Calculated properties

Compound  Symmetry  System  Functional  Result  measured
Co2 Li11 O8  Pmm2, orthorhombic  -  HSE06  computed minimum vertical gap between the valence and conduction bands 2.19 eV  -
Co1 F6 In1 Li1  P4₂nm, tetragonal  -  HSE06  computed minimum vertical gap between the valence and conduction bands 4.44 eV  -
Be1 H1 O5 Pu1  C2/c, monoclinic  -  HSE06  computed minimum vertical gap between the valence and conduction bands 3.01 eV  -
Cs4TeSe  P4/mmm  -  HSE06  computed minimum vertical gap between the valence and conduction bands 2.63 eV; computed electronic band gap Eg with SOC included 2.49 eV; computed lowest direct energy gap with spin–orbit effects 2.49 eV  -
Ag2 Rb1 S4 Ta1  Ama2, orthorhombic  -  HSE06  computed minimum vertical gap between the valence and conduction bands 3.09 eV; computed electronic band gap Eg with SOC included 3.00 eV; computed lowest direct energy gap with spin–orbit effects 3.06 eV  -
Ge2 Se1 Te1  R3m, rhombohedral  -  rev-vdW-DF2  computed minimum vertical gap between the valence and conduction bands 0.60 eV  -
Li3PaS4  P2/c  -  HSE06  computed minimum vertical gap between the valence and conduction bands 2.83 eV  -
ZnBeS2  Cm  -  HSE06  computed minimum vertical gap between the valence and conduction bands 4.41 eV; computed electronic band gap Eg with SOC included 4.08 eV  -
Bi1 Br8 Cs1 Mn2  R32, rhombohedral  -  HSE06  computed minimum vertical gap between the valence and conduction bands 3.31 eV; computed electronic band gap Eg with SOC included 2.31 eV  -
Al1 Se2 Tl1  I4/mcm, tetragonal  -  GW (G0W0@r2SCAN)  computed minimum vertical gap between the valence and conduction bands 1.60 eV; quasiparticle renormalization factor Z at the VBM 0.78; quasiparticle renormalization factor Z at the CBM 0.81; computed electronic band gap Eg with SOC included 1.35 eV; computed lowest direct energy gap with spin–orbit effects 1.39 eV  -
Ag2 F6 Ni1  P2₁/c, monoclinic  -  HSE06  computed minimum vertical gap between the valence and conduction bands 1.50 eV  -
CaNb2O4  Pbcm  -  r2SCANh  computed minimum vertical gap between the valence and conduction bands 2.35 eV; computed electronic band gap Eg with SOC included 2.06 eV; ρ 5.52 g cm⁻³; signed distance to the hull of all other phases (positive above) -82 meV/atom  -
Bi3 Se6 Y1  P2₁/m, monoclinic  -  r2SCAN+rVV10  computed minimum vertical gap between the valence and conduction bands 1.24 eV; computed electronic band gap Eg with SOC included 0.47 eV  -
chalcopyrite CuAlTe₂  -  structure from r2SCAN with the rVV10 vdW correction  LC-ωPBE  computed minimum vertical gap between the valence and conduction bands 6.50 eV  band gap = 2.06 eV
La1 Pa1 S6 Sr2  R3, rhombohedral  -  HSE06  computed minimum vertical gap between the valence and conduction bands 3.37 eV; computed electronic band gap Eg with SOC included 3.18 eV; computed lowest direct energy gap with spin–orbit effects 3.21 eV  -
C₂₃H₁₅BrO  P2₁, monoclinic  -  HSE06  computed minimum vertical gap between the valence and conduction bands 3.17 eV; computed electronic band gap Eg with SOC included 3.08 eV  -